## cubic NiCo (space group #221)
TM results
net magnetic moment: 1.2 μB/atom
experiment: Co0.5Ni0.5 (alloy, fcc, Fm-3m): saturation moment per atom = 1.173 μB (298 K)

## trigonal titanium(III) sulfide (Ti₂S₃) (space group #163)
r²SCAN results
net magnetic moment: 0.0 μB/atom

## trigonal MoPbF₆ (space group #149), under uniaxial strain of +1.5% in the [0001] direction
r²SCAN results
net magnetic moment: 0.2 μB/atom

## orthorhombic Fe₂Y₂Ba₄O₁₁ (space group #26)
r2SCAN+U results
net magnetic moment: 0.0 μB/atom

## MnCu4In (space group F-43m)
r²SCAN results
net magnetic moment: 0.7 μB/atom

## Fe2SnBr6Cl2 (space group P-3)
r2SCAN+U+rVV10 results
net magnetic moment: 0.0 μB/atom

## trigonal MnLaSbO₆ (space group #149), -2% equibiaxial strain in (0001)
mBEEF results
net magnetic moment: 0.3 μB/atom

## monoclinic Ga₂LaLi₃ (space group #12)
r²SCAN results
net magnetic moment: 0.0 μB/atom

## 9R-barium germanate
r²SCAN results
net magnetic moment: 0.0 μB/atom

## orthorhombic Al₃Au₂Ti₃ (space group #47)
r²SCAN results
net magnetic moment: 0.0 μB/atom

## tetragonal PtPdFe₄B₄ (space group #83), moments aligned ferromagnetically
HSE results
net magnetic moment: 1.1 μB/atom

## KFeRhSe3 (space group P-1)
r²SCAN results
net magnetic moment: 0.0 μB/atom

## TlGeS2 (space group Pnma)
r2SCAN+rVV10 results
net magnetic moment: 0.0 μB/atom

## γ′-tetranickel nitride, +2.4% biaxial strain parallel to (001), zero out-of-plane strain
optB88-vdW+SOC results
net magnetic moment: 0.3 μB/atom

## tetragonal TiScSb (space group #129)
r²SCAN results
net magnetic moment: 0.0 μB/atom

## Nb5N2 (space group C2221)
r²SCAN results
net magnetic moment: 0.0 μB/atom

## Mn4NiAl5 (space group P4/mmm), +2% biaxial strain in the (100) plane
GGA-PBEsol results
net magnetic moment: 0.9 μB/atom
experiment: unstrained Ni0.2Mn0.8Al (alloy, Pm-3m): saturation moment per atom = 0.62 μB (4 K, vibrating sample magnetometry)

## trigonal Mg₄NiO₆H₂ (space group #164)
r2SCAN+U+rVV10 results
remark: the magnetic order is undecided
net magnetic moment: 0.2 μB/atom

## LaSiTe3 (space group P21/c)
r2SCAN+rVV10 results
net magnetic moment: 0.0 μB/atom

## orthorhombic Pb₂IrLa₅ (space group #55)
r2SCAN+rVV10 results
net magnetic moment: 0.0 μB/atom

## trigonal MoVTaO₆ (space group #163)
r2SCAN+U results
net magnetic moment: 0.4 μB/atom

## orthorhombic CoMgF₅ (space group #71)
r2SCAN+U results
net magnetic moment: 0.0 μB/atom

## Mn6Fe7 (space group R3m)
r²SCAN results
net magnetic moment: 0.0 μB/atom

## Li2CaPuCl8 (space group P-1)
r2SCAN+U results
net magnetic moment: 0.3 μB/atom